First-principles data

Task: estimate the r2SCAN result for PdAl6Si2 in P-62m.
Answer: electronic DOS at the Fermi energy 0.25 per eV per atom

Task: estimate the MS-PBEl result for La₂GaAl₂Sn in P-6m2 (P-6m2 order with 25% unlike pairs).
Answer: calculated VBM–CBM gap 0.00 eV

Q: What does r2SCAN give for Pr₃Ag₄Sn₄ in Immm?
A: The wavelength of the reflectance dip is 630 nm and the reflectance at the local minimum of the reflection spectrum is 47 %.

Task: estimate the r2SCAN result for HoPtBi in F-43m.
Answer: shortest Ho–Pt distance 2.89 Å and shortest Pt–Bi distance 2.89 Å

Task: estimate the r2SCAN result for Lu₃Y₁₃O₂₄ in P1.
Answer: Fröhlich α (electrons) 1.88, stabilisation energy of the electron polaron 139 meV, polaron mass for electrons 0.77 m₀, valence-band Fröhlich constant 7.46 and mean energy of the longitudinal polar phonons 72 meV

Q: What does HSE06 give for the (1 0 0) face of MnCu₄S₅ in I-4 (12.1 Å film)?
A: The N(E) within ~0.2 eV of E_F is 0.266 states/eV per atom, the spin polarisation in the vicinity of the Fermi level is 95.20 % and the maximum atom-resolved spin moment is 3.263 μ_B.

Task: estimate the r2SCAN result for Rh2MnSi in P4/mmm.
Answer: average volume of rhodium atoms by Bader partitioning 16.0 Å^3, average volume of manganese atoms by Bader partitioning 9.5 Å^3 and average volume of silicon atoms by Bader partitioning 11.5 Å^3

Q: What does HISS give for anti-B-sesquioxide-type Mg₃N₂ in C2/m?
A: The calculated VBM–CBM gap is 3.48 eV.
Experiment gives Mg3N2 (Ia-3) a band gap of 2.8 eV.